{"compound": "TiV2MoO6", "space_group": "R3, rhombohedral", "method": "r2SCAN+U and HSE06", "highest infrared-active longitudinal optical mode frequency [cm^-1]": 699}
{"compound": "Ti3NbAl3", "space_group": "P63/m, hexagonal", "method": "r2SCAN", "N(EF) [per eV per atom]": 0.43}
{"compound": "La3GaC", "space_group": "Pm-3m", "method": "PBEsol", "density [g/cm³]": 6.227, "average distance from each atom to its closest neighbor [angstrom]": 2.763, "a [angstrom]": 5.103, "avg. NN distance at the La site (2 neighbors) [angstrom]": 2.552}
{"compound": "ordered HgTe0.25Se0.75", "space_group": "Pm, monoclinic", "method": "HSE06+D3(BJ)", "electron effective mass [m_e]": 0.14}
{"compound": "La2Pt4InSb3", "space_group": "P-4m2", "method": "r2SCAN", "400–700 nm absorption cross section per volume of a sphere in water in the small-particle limit [μm²/μm³]": 18, "700–1350 nm absorption cross section per volume of a sphere in water in the small-particle limit [μm²/μm³]": 7.8}
{"compound": "LaSbO4", "space_group": "C2/c, monoclinic", "system": "at T = 600 K", "method": "r2SCAN", "lattice contribution to the thermal conductivity along a within one grain of size 100 nm [W m⁻¹ K⁻¹]": 3.4, "lattice contribution to the thermal conductivity along b within one grain of size 100 nm [W m⁻¹ K⁻¹]": 2.5, "intragrain lattice thermal conductivity along c for a grain size of 100 nm [W m⁻¹ K⁻¹]": 3.4}
{"compound": "ScBi", "space_group": "P63/mmc, hexagonal", "method": "r2SCAN+rVV10", "real relative permittivity (n² − k²) at 633 nm": 10, "Im(ε) at 633 nm": 16}
{"compound": "GeSb2Se4", "space_group": "R-3m, rhombohedral", "method": "r2SCAN+rVV10", "average Bader volume per Ge atom [Å^3]": 18.0, "average Bader volume per Sb atom [Å^3]": 22.4, "average Bader volume per Se atom [Å^3]": 29.2}
{"compound": "LaAg2Al2", "space_group": "I4/mmm, tetragonal", "method": "rev-vdW-DF2", "D(E) averaged from about 0.2 eV below to about 0.2 eV above EF [states/eV per atom]": 0.586}
{"compound": "Y3Cu6Ga5", "space_group": "Immm, orthorhombic", "method": "r2SCAN", "real relative permittivity (n² − k²) at 633 nm": -4.9, "Im(ε) at 633 nm": 16}
{"compound": "CuAl2-type Ta2Ni", "space_group": "I4/mcm", "method": "PBEsol", "lowest optical phonon frequency at Γ (imaginary shown as negative) [cm^-1]": 76.44}
{"compound": "LuOI", "space_group": "P4/nmm, tetragonal", "system": "hole carriers", "method": "r2SCAN with spin–orbit coupling", "maximum power factor per unit relaxation time (PF/τ) at 300 K [×10¹⁰ W/(m K² s)]": 46, "maximum power factor per unit relaxation time (PF/τ) at 600 K [×10¹⁰ W/(m K² s)]": 91, "maximum power factor per unit relaxation time (PF/τ) at 900 K [×10¹⁰ W/(m K² s)]": 120}
{"compound": "Li4CaP2", "space_group": "R-3m, rhombohedral", "system": "(0001) face", "method": "r2SCAN", "specific surface energy [J m⁻²]": 0.52}
{"compound": "Y3Al4", "space_group": "Immm, orthorhombic", "method": "r2SCAN", "d ln μ/d ln V of the magnetic moment μ": -0.53, "bulk modulus of elasticity [GPa]": 65.0}
{"compound": "Sb2SiTe4", "space_group": "R-3m", "method": "r2SCAN+rVV10 shifted to the HSE06 gap", "no(589 nm)": 3.76, "refractive index n in the crystallographic c direction at λ = 589 nm": 4.20}
{"compound": "CsKCd2F6", "space_group": "P4/mmm, tetragonal", "method": "r2SCAN", "electron effective mass [m_e]": 0.45}
{"compound": "Cd2ZnS2Te", "space_group": "P3m1", "system": "(11-20) surface, 8.3 Å film", "method": "r2SCAN+D3(BJ)", "conduction band minimum below the vacuum level [eV]": 3.89}
{"compound": "Y4SnN2S", "space_group": "P-6m2, hexagonal", "method": "r2SCAN", "ρab (phonon-limited, 300 K) [μΩ·cm]": 24.89, "c-axis resistivity due to electron-phonon scattering at 300 K [μΩ·cm]": 364.7, "electron-phonon coupling constant λ": 0.347, "mean free path le of conduction electrons at 300 K [nm]": 6.516}
{"compound": "PbCuMn2Cl8", "space_group": "Cmmm, orthorhombic", "method": "r2SCAN+U+rVV10", "energy above the convex hull [meV per atom]": 76, "density [g/cm³]": 3.78, "SOC-corrected formation energy [eV/atom]": -1.245}
{"compound": "Sr2ZnAsP", "space_group": "Cmc21, orthorhombic", "method": "r2SCAN+rVV10", "square root of the a-axis mean-square displacement of Sr at 298 K [angstrom]": 0.093, "root mean square displacement (RMSD) of Sr along the crystallographic b axis at 298 K [angstrom]": 0.102, "square root of the c-axis mean-square displacement (MSD) of Sr at 298 K [angstrom]": 0.102, "square root of the a-axis mean-square displacement of Zn at 298 K [angstrom]": 0.091, "root mean square displacement (RMSD) of Zn along the crystallographic b axis at 298 K [angstrom]": 0.117, "square root of the c-axis mean-square displacement (MSD) of Zn at 298 K [angstrom]": 0.125}
{"compound": "tetragonal LaVO4", "space_group": "I41/amd", "method": "HSE06+BSE", "remark": "doubtful", "Eb (lowest direct exciton) [eV]": 1.053, "energy of the first bright exciton [eV]": 4.081, "refractive index n at 589 nm with electron-hole interaction": 2.103}
{"compound": "Fe3IrN", "space_group": "Pm-3m, cubic", "method": "PBEsol", "D(E) averaged from about 0.2 eV below to about 0.2 eV above EF [states/eV per atom]": 1.048, "electron spin polarization in an energy window around EF [%]": -16.22, "VRH shear modulus G [GPa]": 124.7, "E_VRH [GPa]": 318.1, "second-order elastic constant C11 [GPa]": 421.2, "second-order elastic constant C12 [GPa]": 142.8}
{"compound": "LuBiO3", "space_group": "Pnma, orthorhombic", "method": "WC", "calculated bandgap [eV]": 2.84}
{"compound": "B8 MgTe", "expt.": "MgTe (P63mc): volume = 33.00 Å³/atom (diffraction)", "method": "AM05", "volume per atom [A^3/atom]": 25.9}
{"compound": "P-62m Pt2Ge(10-11) on Pnma Sb2Se3(100)", "method": "r2SCAN+rVV10", "remark": "this method failed a lab check: work of separation", "work per unit area to separate the interface into two free surfaces [J m⁻²]": 1.13}
{"compound": "NbOsAs", "space_group": "F-43m", "method": "MACE-MPA-0 (machine-learned potential)", "K0 [GPa]": 210}
{"compound": "Ta2Ag3Pd", "space_group": "Pm", "method": "PBEsol", "volume per atom [A^3/atom]": 16.3}
{"compound": "orthorhombic Nb3B4 (001)/trigonal lanthanum oxide (0001) junction", "method": "r2SCAN+rVV10", "minimum interfacial distance [angstrom]": 2.10, "interface dipole Δ [eV]": 1.36}
{"compound": "Hf3MnRh2", "space_group": "P4/mmm, tetragonal", "method": "r2SCAN", "N(EF) [per eV per atom]": 0.47}
{"compound": "Bi2CoSnO6", "space_group": "P21/c, monoclinic", "method": "r2SCAN+U", "Bi root mean square displacement (1D RMSD) at 0 K [angstrom]": 0.033, "Co root mean square displacement (1D RMSD) at 0 K [angstrom]": 0.041, "Sn root mean square displacement (1D RMSD) at 0 K [angstrom]": 0.030, "O root mean square displacement (1D RMSD) at 0 K [angstrom]": 0.061}
{"compound": "Ca3NiIn3Si2", "space_group": "P-62m", "method": "r2SCAN", "elastic constant C11 [GPa]": 116, "elastic constant C12 [GPa]": 28.7, "elastic constant C13 [GPa]": 45.4, "elastic constant C33 [GPa]": 100, "elastic constant C44 [GPa]": 56.6}
{"compound": "TlTaSi3O9", "space_group": "P-6c2, hexagonal", "method": "r2SCAN", "Vzz at the Si nucleus [×10²¹ V/m²]": 2.07, "EFG asymmetry parameter η at the Si site": 0.11}